DFT results

Formula	Symmetry	Theory	Remark	Result	expt.
rhombohedral KLaO2(10-14) on top of tetragonal MgH2(100), fit 2	-	r2SCAN+rVV10 with HSE06 band edges	-	valence offset (film less substrate) 1.41 eV; conduction offset (film less substrate) 1.66 eV	-
Cs2RbScBr6	Pmmn	HSE06 hybrid DFT	-	calculated least direct gap 4.72 eV; calculated band gap with spin-orbit coupling 4.64 eV	-
ordered Sn0.5Ge0.5Se	Fd-3m	optB88-vdW	-	calculated band gap 0.00 eV	-
CaMgSi	P4/nmm	r2SCAN meta-GGA	-	electrons per atom (filled shells, Si 3p) 4.5; band centre from the valence band top (filled shells, Si 3p) -2.01 eV	-
Ag2CdGeS4	I-42m	HSE06 hybrid DFT	-	calculated band gap 1.64 eV	Ag2CdGeS4 (Pna21): optical gap = 2.32 eV (at an unstated temperature, by diffuse reflectance spectroscopy)
ScGa	Pnma	vdW-DF-cx	doubtful: it includes the strain energy of another functional's geometry	formation energy -0.64 eV/atom	-
Cr3Pt5	Cmmm	r2SCAN meta-GGA	-	mean Bader charge (Cr) 1.05 e; mean Bader charge (Pt) -0.63 e	-
SrPtAs	P6_3/mmc	r2SCAN meta-GGA	-	electron phonon coupling lambda 0.80; three lowest branches share of lambda 25 %; superconducting temperature 4.1 K; superconducting temperature anisotropic 4.5 K; superconducting temperature by McMillan's formula 4.3 K; superconducting temperature by Allen and Dynes formula 4.4 K	superconducting temperature = 2.4 K (by magnetisation, on a polycrystal)